Simulation summary

When tetragonal Ga$_{4}$NPAs$_{2}$ (No. 115) is calculated with PBE0-1/3, the theoretical lowest direct band-gap energy E$_{dir}$ is 1.925 eV.
When tetragonal ZnPt$_{2}$ (No. 139) is calculated with r2SCAN, the shortest Pt–Zn distance is 2.65 Å.
When tetragonal NiLa$_{2}$CaSr (No. 123) is calculated with r2SCAN, the density of states at the Fermi level is 0.97 per eV per atom.
We ran OFR2 on Cr (Pm-3n) and found that its magnetic moment per atom is 0.00 μB per atom.
We ran r2SCAN on tetragonal IrZr$_{10}$Sb$_{5}$ (No. 97) and found that its plasma energy is 2.01 eV, its v$_{F}$,rms is 2.16 ×10⁵ m/s, its ρλ is 30.2 ×10⁻¹⁶ Ω m², its lowest free-carrier plasma energy is 1.31 eV, its Drude plasma energy (maximum over directions) is 2.95 eV and its product of resistivity and electron mean free path along the most favourable axis is 15.6 ×10⁻¹⁶ Ω m².
When monoclinic SnLi$_{2}$Se$_{3}$ (No. 9) is calculated with r2SCAN and r2SCAN+rVV10 (remark: signs depend on the cell's orientation), the r$_{33}$^ion is -1.17 pm/V, the r$_{11}$^ion is -1.10 pm/V, the r$_{53}$^ion is -1.01 pm/V, the r$_{13}$^ion is 0.87 pm/V, the r$_{21}$^ion is 0.72 pm/V and the r$_{42}$^ion is 0.03 pm/V.
When orthorhombic MgNiSnO$_{9}$P$_{2}$ (No. 62) is calculated with r2SCAN+U, the magnetic moment per atom is 0.14 μB per atom.
When KZrVF7 (Pnna) is calculated with r2SCAN+U, the Zr quadrupolar coupling magnitude is 20.1 MHz, the highest nuclear quadrupole resonance frequency of zirconium is 5.41 MHz, the principal component of the electric field gradient at the vanadium site is -1.51 ×10²¹ V/m², the asymmetry parameter of the electric field gradient at V is 0.24, the V quadrupolar coupling magnitude is 1.90 MHz and the highest nuclear quadrupole resonance frequency of vanadium is 0.404 MHz.
When tetragonal Pt$_{9}$V$_{2}$Nb (No. 123) is calculated with r2SCAN, the asymmetry parameter of the electric field gradient at V is 0.00, the V quadrupolar coupling magnitude is 0.225 MHz and the highest nuclear quadrupole resonance frequency of vanadium is 0.048 MHz.
When KLi4Ag3F12 (Im-3) is calculated with r2SCAN, the plasma energy is 0.11 eV, the v$_{F}$,rms is 0.07 ×10⁵ m/s, the ρλ is 275 ×10⁻¹⁶ Ω m² and the current spin polarization is 100 %.
We ran r2SCAN+U on orthorhombic CrEuO$_{3}$ and found that its 5d-projected electron count per Eu site in the occupied bands is 1.1, its DOS-weighted average of E − E$_{F}$ over occupied Eu 5d states is -3.82 eV, its 4f-projected electron count per Eu site in the occupied bands is 6.3, its DOS-weighted average of E − E$_{F}$ over occupied Eu 4f states is -1.18 eV, its 3d-projected electron count per Cr site in the occupied bands is 4.1 and its DOS-weighted average of E − E$_{F}$ over occupied Cr 3d states is -2.53 eV.
We ran r2SCAN on Ni8Sn (I4/mmm) and found that its formation energy is -0.01 eV per atom.
When orthorhombic Y$_{2}$Se$_{2}$S (No. 63) is calculated with HSE06+SOC, the Seebeck coefficient S$_{a}$ of the undoped material at 600 K is -558 μV K⁻¹, the Seebeck coefficient S$_{a}$ of the undoped material at 900 K is -428 μV K⁻¹, the undoped thermopower at 600 K with ∇T along b is -260 μV K⁻¹, the undoped thermopower at 900 K with ∇T along b is -215 μV K⁻¹, the thermoelectric power of the undoped crystal parallel to the c axis at 600 K is 479 μV K⁻¹ and the thermoelectric power of the undoped crystal parallel to the c axis at 900 K is 317 μV K⁻¹.
When NbIr2Rh (P4/mmm) is calculated with HISS, the near-Fermi-level density of states (DOS, window half-width ≈ 0.4 eV) is 0.252 states/eV per atom, the shear modulus (VRH average) is 229.6 GPa, the Hill-averaged Young's modulus is 565.6 GPa, the C11 is 589.9 GPa, the C12 is 221.3 GPa and the C13 is 239.9 GPa.
We ran r2SCAN on Cu4 Fe1 Ge2 S8 Zn1(102) (Amm2) (ZnGeS2 termination above Cu2S2, from the bulk band edges) and found that its surface IP is 5.31 eV.
When orthorhombic AuPd$_{2}$V (No. 47) is calculated with r2SCAN, the shear modulus is 66.3 GPa, the modulus of elasticity is 176 GPa, the Poisson's coefficient ν is 0.33, the ρ$_{calc}$ is 12.5 g/cm3, the bulk modulus under hydrostatic loading is 171 GPa and the universal elastic anisotropy index is 0.82.
We ran r2SCAN+rVV10 on SnO$_{2}$-In$_{2}$O$_{3}$-GeO$_{2}$ glass (molar ratio 68.6:18.3:13) (remark: a learned potential made the glass; this method failed its lab check; its conductivities tend to be low) and found that its Allen-Feldman thermal conductivity at 300 K is 0.772 W m-1 K-1 and its thermal diffusivity (300 K) is 0.317 mm²/s.
We ran HSE06 on monoclinic CH$_{8}$CuN$_{2}$O$_{5}$P$_{2}$ (No. 15) and found that its theoretical band gap is 4.04 eV.
We ran r2SCAN on monoclinic LiSbS (No. 11) and found that its formation energy is -0.84 eV per atom.
When orthorhombic InAgS$_{2}$ is calculated with HSE06, the magnetic moment per atom is 0.00 μB per atom.
When orthorhombic Ag$_{2}$RhCa$_{3}$ (No. 65) is calculated with r2SCAN, the formation energy is -0.30 eV per atom.
When Pb(100)/SrCO$_{3}$(101) is calculated with r2SCAN+rVV10, the closest atomic contact across the interface is 2.96 Å and the dipole-induced potential shift at the interface is 0.818 eV.
When monoclinic ScAg$_{2}$YS$_{4}$ (No. 10) is calculated with r2SCAN, the formation energy is -1.45 eV per atom.
We ran r2SCAN+rVV10 on AlInP$_{2}$(100) [zincblende (110)]/hexagonal CdS(11$\bar{2}$0) and found that its ideal work of separation (W$_{sep}$) is 1.03 J/m², its closest atomic contact across the interface is 2.18 Å and its dipole-induced potential shift at the interface is 0.231 eV.
We ran r2SCAN on CrB-type GaSc and found that its 3d-projected local density of states at the Fermi level per eV per scandium atom is 0.96, its 4s-projected local density of states at the Fermi level per eV per gallium atom is 0.011 and its 4p-projected local density of states at the Fermi level per eV per gallium atom is 0.27.
We ran r2SCAN+rVV10 on 119Sn Mössbauer spectroscopy of monoclinic SnCdCa$_{2}$Cl$_{8}$ (No. 10) and found that its isomer shift at Sn nuclei (CaSnO$_{3}$ or SnO$_{2}$ standard) is 4.41 mm/s, its electric quadrupole splitting at the tin nucleus is -0.24 mm/s, its principal component of the electric field gradient at the tin site is 2.77 ×10²¹ V/m² and its asymmetry parameter of the electric field gradient at Sn is 0.60.
We ran r2SCAN on orthorhombic Ir$_{4}$WV$_{3}$ (No. 65) and found that its C$_{11}$ is 456 GPa, its C$_{12}$ is 237 GPa, its C$_{13}$ is 244 GPa, its C$_{22}$ is 429 GPa, its C$_{23}$ is 255 GPa and its C$_{33}$ is 398 GPa.
We ran r2SCAN+rVV10 on rhombohedral C$_{3}$H$_{9}$B$_{3}$Cl$_{9}$N$_{3}$Si$_{3}$ (No. 161) and found that its principal component of the electric field gradient at the carbon site is -1.20 ×10²¹ V/m², its asymmetry parameter of the electric field gradient at C is 0.16, its principal component of the electric field gradient at the nitrogen site is 3.53 ×10²¹ V/m², its asymmetry parameter of the electric field gradient at N is 0.50, its N quadrupolar coupling magnitude is 1.75 MHz and its highest nuclear quadrupole resonance frequency of nitrogen is 1.53 MHz.
When tetragonal Ta$_{2}$NiO$_{6}$ (No. 136) is calculated with PBE0, the V/N is 11.3 Å³ per atom. Experiment gives it a volume of 11.33 Å³/atom (diffraction).
We ran r2SCAN on LiBaAgSiS4 (I-4) and found that its average Li Bader charge is 0.89 e, its average Ag Bader charge is 0.40 e, its average Ba Bader charge is 1.52 e, its average Si Bader charge is 2.71 e and its average S Bader charge is -1.38 e.
When InRh2Si (P4/mmm) is calculated with r2SCAN, the near-Fermi-level density of states (DOS, window half-width ≈ 0.2 eV) is 0.286 states/eV per atom, the Fermi velocity averaged over the Fermi surface is 6.136 10⁵ m/s, the unscreened plasma energy averaged over polarisation directions is 5.269 eV, the unscreened plasma energy in the basal plane is 4.853 eV, the c-axis Drude plasma frequency is 6.014 eV and the direction-averaged ρλ is 15.00 10⁻¹⁶ Ω m².
When tetragonal CrZrSi (No. 139) is calculated with r2SCAN, the mean interband ε″ (800–2500 nm) is 31.